Computed values

V<sub>2</sub>RbHSe<sub>2</sub> (P4/mmm) was studied in HSE06, where its largest local moment equals 1.91 μ_B, its volume magnetization μ<sub>0M</sub> equals 0.00 T and its lowest energy among non-FM spin configurations, referenced to FM equals -375 meV per magnetic atom.
CdHgSSe (R3m) was studied in HSE03, where its calculated VBM–CBM gap equals 0.6 eV.
ordered Zr<sub>0.4</sub>Ti<sub>0.6</sub>N (C2/m) (under uniaxial strain of +2.4% in the [001] direction, other dimensions fixed) was studied in PBE, where its average distance from each atom to its closest neighbor equals 2.139 Å, its smallest first-neighbour distance of zirconium equals 2.209 Å and its maximum first-shell Zr–neighbour separation r<sub>max</sub> equals 2.334 Å.
In<sub>9</sub>Pd<sub>2</sub>Rh<sub>5</sub>La (Amm2) was studied in a learned potential, at 300 K with vibrations, on a structure that the potential relaxed and DFT didn't, where its finite-temperature volume V at 300 K (MLIP, vibrations included) equals 18.90 A^3/atom.
Within r2SCAN, LaLuO3 (R3c) is found to have a r2SCAN electronic dielectric constant of 4.23.
Within PBEsol, TiCu2Ga (Fm-3m) is found to have an E<sub>f</sub> of -0.3 eV per atom.
Within r²SCAN+rVV10, BiI<sub>3</sub>O<sub>9</sub> (R-3) is found to have a mass per unit volume of 5.88 g/cm^3, a decomposition energy (negative if stable) of 30 meV atom⁻¹ and an energy of cohesion of 3.06 eV per atom.
Within PBE, a (1 0 1) slab of NiRuSi<sub>4</sub> (P4/mmm) (12.8 Å thick) is found to have an average distance from each atom to its closest neighbor of 2.331 Å, a slab thickness between the outermost nuclei of 10.85 Å and a shortest interatomic distance d<sub>min</sub> of 2.282 Å.
Mn3V3O8 (C2/m) was studied in r2SCAN, where its mass per unit volume equals 4.83 g/cm^3 and its energy of cohesion equals 5.69 eV per atom.
GaIn<sub>2</sub>PSb<sub>2</sub> (I-4m2) was studied in PBEsol, where its lattice constant a equals 4.357 Å, its lattice parameter c equals 18.57 Å, its mass per unit volume equals 5.407 g/cm^3 and its average distance from each atom to its closest neighbor equals 2.620 Å.
Ti<sub>2</sub>Zn<sub>3</sub>MgO<sub>8</sub> (C2/m) was studied in HSE06, where its calculated E<sub>g</sub>^dir equals 4.08 eV.
CuLi<sub>3</sub>O<sub>2</sub> (R-3m) was studied in HSE06, where its calculated E<sub>g</sub>^dir equals 3.87 eV.
Measurements on LuVO4 (I41/amd) find a volume of 12.80 Å³/atom (298 K, diffraction). zircon-type lutetium orthovanadate was studied in PBEsol, where its volume equals 13 A^3/atom.
Experimentally, ZnTe (F-43m) has a Poisson's ratio of 0.3 (isotropic average of measured elastic constants), a longitudinal speed of sound of 3.8 km/s (298 K) and a Debye temperature of 219.3 K (calorimetric, extrapolated to 0 K). zinc telluride (ZnTe) was studied in LDA, where its Hill-averaged Poisson ratio equals 0.296, its polycrystalline longitudinal elastic wave velocity v<sub>l</sub> equals 3.921 km/s, its S-wave velocity of the polycrystalline material equals 2.111 km/s and its Debye temperature from elastic constants equals 233.6 K.
When unstrained CdSe (P63mc) is measured, the volume is 28.05 Å³/atom (diffraction). zincblende cadmium selenide (F-43m) (-2.4% uniaxial deformation along [001]) was studied in PW91, where its volume equals 30 A^3/atom.
Within PBEsol, ordered Hf<sub>0.5</sub>Zr<sub>0.5</sub>N (P4/nmm) is found to have an electronic DOS in a window of about ±0.2 eV centered on the Fermi energy of 0.300 states/eV per atom, a G<sub>Hill</sub> of 166.0 GPa, a Young's modulus (Voigt–Reuss–Hill average) of 415.0 GPa, an elastic tensor component C<sub>11</sub> of 485.8 GPa, an elastic tensor component C<sub>12</sub> of 223.3 GPa and an elastic tensor component C<sub>13</sub> of 115.8 GPa.
OsLaSbO (P4/nmm) was studied in r2SCAN, where its calculated VBM–CBM gap equals 0.0 eV.
Within r²SCAN+U, MoBiTlO<sub>6</sub> (Cm) is found to have an E<sub>f</sub> of -1.5 eV per atom.
Within BLYP+SOC, B11 AuTi (remark: doubtful: it includes the strain energy of another functional's geometry) is found to have an E<sub>f</sub> of -0.4 eV per atom.
Within PBE, MoCo<sub>2</sub>Cl<sub>7</sub> (Cmcm) is found to have a volume of 27 A^3/atom.
ordered Sc<sub>0.5</sub>Ga<sub>0.5</sub>N (Cm) was studied in PBEsol, where its volume equals 12 A^3/atom.
Within HSE06, CrNaH<sub>4</sub> (P2<sub>1</sub>) is found to have a calculated E<sub>g</sub>^dir of 1.99 eV.
Heusler InZrPd<sub>2</sub> was studied in r²SCAN, from the optical spectrum, where its plasma frequency ω<sub>p</sub> of the free electrons equals 4.37 eV.
Within HSE06, Pb<sub>4</sub>SrS<sub>5</sub> (R-3m) is found to have a calculated E<sub>g</sub>^dir of 1.26 eV.